r²SCAN+DMFT at 600 K with a fixed double counting, paramagnetic gives CoCu (P-3m1) (double counting: fixed, bands: r2scan, kelvin: 600) a computed paramagnetic-phase band gap from dynamical mean-field theory of 0.0 eV, a maximum persistent local magnetic moment along one axis in the paramagnetic state (DMFT) of 0.55 Bohr magnetons and a max. local √⟨m_z²⟩ (DMFT) of 1.53 Bohr magnetons.
r²SCAN+rVV10 predicts that BaAg$_2$CrSe$_4$ (I222) has a Fermi-level DOS projected onto Ag 4d orbitals (per eV per Ag atom) of 0.025, a Fermi-level DOS projected onto Ba 5d orbitals (per eV per Ba atom) of 0.038, a Fermi-level DOS projected onto Cr 3d orbitals (per eV per Cr atom) of 0.50 and a Fermi-level DOS projected onto Se 4p orbitals (per eV per Se atom) of 0.13.
r²SCAN with spin–orbit coupling gives Cs$_2$PdAs$_2$ (Cmcm) (remark: The undoped crystal's own electrons and holes change the coefficient by 10 μV/K or more up to 10¹⁹ per cm³ at 900 K, and the second set's often at heavier doping and lower temperature too. Those values hang on the gap, and on giving electrons and holes the same relaxation time. r2SCAN usually makes a gap too narrow. HSE06 gives these bands a gap of 1.40 eV) a σ/τ at zero doping and T = 600 K of 0.0011 ×10¹⁸ per Ω m s and a σ/τ at zero doping and T = 900 K of 0.044 ×10¹⁸ per Ω m s.
HSE06 gives β-silver iodide (P6$_3$mc) (geometry: r2SCAN-rVV10) a computed bandgap energy of 2.50 eV. Experiment gives it a band gap of 2.8 eV.
r²SCAN with spin–orbit coupling predicts that C$_{11}$H$_8$Cl$_2$N$_2$O$_2$ (P-1) has an energy separation of the spin-split valence bands of 0.00 meV, a VB spin-splitting coefficient α of 0.00 eV Å, a spin splitting Δ$_{CB}$ of 0.00 meV and a conduction-band spin-splitting coefficient α of 0.00 eV Å.
r2SCAN predicts that ZrNb$_6$Sn$_6$ (P6/mmm) has a density of states at the Fermi level of 0.39 per eV per atom.
r2SCAN predicts that Ta$_4$NiIr$_7$ (C2/m) ((001)-plane biaxial strain: +2%) has a density of states N(E) averaged over approximately E$_F$ ± 0.4 eV of 0.551 states/eV per atom, a strain energy per atom of 17.62 meV atom⁻¹ and an average in-plane stress (σ$_{xx}$ + σ$_{yy}$)/2 (tensile > 0) of 9.175 GPa.
r²SCAN+rVV10 predicts that C$_{22}$H$_{26}$Cl$_2$N$_6$Pd (P-1) has an effective mass of holes in the a direction of 6.5 m₀.
r2SCAN predicts that ScMgRh$_4$Al$_2$ (P4/mmm) has an absolute value of eQV_zz/h at the magnesium nucleus of 0.386 MHz, a highest zero-field quadrupole resonance frequency of the Mg nuclei of 0.116 MHz, a principal EFG component V$_{zz}$ at the Rh site of -1.95 ×10²¹ V/m² and a η$_Q$(Rh) of 0.48.
HSE06 gives an Au substitutional on Pd (Au$_{Pd}$) (site 3 of 3) in YPd$_6$Cu$_6$ (C2/m) (substitution level 1/12) a ΔE$_{sub}$ of 0.24 eV.
SevenNet-l3i5 (machine-learned potential) predicts that SrCaSnO$_4$ (Cmcm) has an atomic volume of 14.8 Å^3/atom.
r2SCAN predicts that CsNaH2 (P4/nmm) has an absolute value of eQV_zz/h at the sodium nucleus of 0.769 MHz and a highest zero-field quadrupole resonance frequency of the Na nuclei of 0.384 MHz.
r2SCAN gives Sr$_2$TaNb$_4$O$_9$ (P4/mmm) a single-crystal elastic constant C11 of 444 GPa, a single-crystal elastic constant C12 of 95.0 GPa, a single-crystal elastic constant C13 of 97.0 GPa, a single-crystal elastic constant C33 of 338 GPa, a single-crystal elastic constant C44 of 80.5 GPa and a single-crystal elastic constant C66 of 105 GPa.
r²SCAN+rVV10 predicts that RbCuCdSe$_2$ (Cmme) has a hole effective mass along the b axis of 0.83 m₀, an effective mass of holes in the a direction of 1.6 m₀ and a hole effective mass along the c axis of 2.0 m₀.
r²SCAN with HSE06's shift predicts that amorphous Si25Ge22Te53 (remark: a learned potential made the glass) has an optical constant n at 1550 nm of 3.524.
r2SCAN predicts that VNi$_2$PdPt (P2$_1$/m) has a mean imaginary part of the interband dielectric function from 800 to 2500 nm of 73.
r2SCAN predicts that Hf3Zr2Ge3 (P63/mcm) has a volume-normalized absorption cross section of a small nanosphere in water (400–700 nm) of 13 μm²/μm³ and a volume-normalized absorption cross section of a small nanosphere in water (700–1350 nm) of 5.1 μm²/μm³.
r²SCAN with spin–orbit coupling predicts that hole carriers in La$_3$Au$_3$Sb$_4$ (I-43d) (remark: The undoped crystal's own electrons and holes change the coefficient by 10 μV/K or more up to 10¹⁸ per cm³ at 600 K and up to 10¹⁹ at 900 K, and the second set's often at heavier doping and lower temperature too. Those values, of which some even have their sign reversed, hang on the gap, and on giving electrons and holes the same relaxation time. r2SCAN usually makes a gap too narrow. HSE06 gives these bands a gap of 0.77 eV) has a 600 K Seebeck coefficient when doped to 1e+18 carriers per cubic centimeter of 445 μV/K, a 600 K Seebeck coefficient when doped to 1e+19 carriers per cubic centimeter of 488 μV/K, a 600 K Seebeck coefficient when doped to 1e+20 carriers per cubic centimeter of 295 μV/K and a 600 K Seebeck coefficient when doped to 1e+21 carriers per cubic centimeter of 116 μV/K.
r²SCAN, from the Fermi surface gives Ca6MgAg2 (Immm) a ⟨ω$_p$⟩ of 2.77 eV.
r2SCAN predicts that La$_2$SnGe (P2$_1$/m) has an imaginary part of the interband dielectric function at 0.5 eV of 22, an imaginary part of the interband dielectric function at 0.75 eV of 18, an imaginary part of the interband dielectric function at 1 eV of 17, an imaginary part of the interband dielectric function at 1.25 eV of 16, an imaginary part of the interband dielectric function at 1.5 eV of 15 and an imaginary part of the interband dielectric function at 2 eV of 15.
r2SCAN gives GaBP$_2$ (P3m1) (+2% axial strain in the [1-100] direction) an atomic volume of 16.0 Å^3/atom.
r2SCAN predicts that MgZr$_5$In$_4$ (P4/mmm) has a mean Bader charge on magnesium atoms of 1.15 e, a mean Bader charge on zirconium atoms of 0.47 e and a mean Bader charge on indium atoms of -0.87 e.
r²SCAN with HSE06 band edges gives Sr vacancy in SrY2Si3O10 (P-1) (in the growth that favours it most) a formation energy at the VBM for charge state +2 of 2.62 eV, a formation energy at the VBM for charge state +1 of 3.52 eV, a formation energy at the VBM for charge state -1 of 5.56 eV and a formation energy at the VBM for charge state -2 of 7.43 eV.
r²SCAN+rVV10 gives Ge substituting for O in rutile VO2 (P42/mnm) (1 in 16) a ΔE$_{sub}$ of 3.57 eV.